DFT-r2SCAN predicts that Y3TaB7 [Cmcm] has a formation energy per atom of -0.66 eV per atom.
r²SCAN+SOC predicts that Pd3S2 [R32] (remark: doubtful: it includes the strain energy of another functional's geometry) has a formation energy per atom of -0.29 eV per atom.
DFT-r2SCAN gives GeO6RuY [P312] a formation energy per atom of -2.15 eV per atom.
DFT-r2SCAN predicts that B2PdRh3 [Pm] has a formation energy per atom of -0.30 eV per atom.
r²SCAN+rVV10 gives NiRb2S4Ti [P-1] a formation energy per atom of -1.31 eV per atom.
DFT-r2SCAN predicts that Ce3Cr2N6 [I4/mmm] has a formation energy per atom of -1.34 eV per atom.
r²SCAN+rVV10 predicts that CoLa2Sb3 [Pnma] has a formation energy per atom of -0.89 eV per atom.
r²SCANh gives BaBiSe3 [P212121] a formation energy per atom of -1.23 eV per atom.
OFR2 predicts that In2SnTi5 [I4/mmm] (remark: doubtful: it includes the strain energy of another functional's geometry) has a formation energy per atom of -0.28 eV per atom.
SevenNet-0 (machine-learned potential) predicts that YPt6B2 [P6/mmm] has a formation energy per atom of -0.65 eV per atom.
DFT-r2SCAN gives Li3RhH6 [Pnma] a formation energy per atom of -0.47 eV per atom.
DFT-PBEsol predicts that HfNaNbO6Sr [F-43m] has a formation energy per atom of -3.01 eV per atom.
vdW-DF-cx gives Ba2BiI [R-3m] (remark: doubtful: it includes the strain energy of another functional's geometry) a formation energy per atom of -1.61 eV per atom.
PET-OMAD-S (machine-learned potential) gives ZnAl2SnSb4 [I-42m] a formation energy per atom of -0.07 eV per atom.
DFT-r2SCAN gives Y3O [P6322] a formation energy per atom of -1.52 eV per atom.
DFT-HSE06 gives CaGa2P2 [P63/mmc] a formation energy per atom of -0.77 eV per atom.
optB86b-vdW predicts that TeO2 [I-42d] has a formation energy per atom of -1.06 eV per atom. Measurements on TeO2 (P41212) find a formation enthalpy of -322.6 kJ/mol (298 K).
DFT-r2SCAN predicts that CaP2Rh2 [I4/mmm] has a formation energy per atom of -1.07 eV per atom.
DFT-r2SCAN gives MnRh4 [I4/m] a formation energy per atom of -0.17 eV per atom.
r²SCAN+rVV10 gives AlCs10O5 [Pnnm] a formation energy per atom of -1.43 eV per atom.
RPA@r²SCAN predicts that RuAl [P4/mmm] has a formation energy per atom of -0.64 eV per atom. Experimentally, RuAl (Pm-3m) has a formation enthalpy of -124.1 kJ/mol (powder, direct synthesis calorimetry).
DFT-r2SCAN gives Ag3(SO4)4 [P-1] a formation energy per atom of -0.96 eV per atom.
r²SCAN+rVV10 gives AgGe2InO6 [R3] a formation energy per atom of -1.47 eV per atom.
r²SCAN+U+rVV10 predicts that O2SnV [Pnnm] has a formation energy per atom of -1.85 eV per atom.